Simulation summary

compound, space group, theory, remark, volume [Å³ per atom], experiment
AgO, P21/c, DFT-r2SCAN, -, 13.5, volume 13.33 Å³/atom (diffraction)
hexagonal Si2W, -, SevenNet-0 (machine-learned potential), -, 13.7, Si2W (I4/mmm): volume 13.48 Å³/atom (diffraction)
Au3Cu2Sn, C2/m, DFT-HSE06, doubtful: it relaxed to a cell whose proportions differ from the given one's by over 8%, 16.6, -
InRh2Ti, P4/mmm, DFT (LDA), -, 15.0, -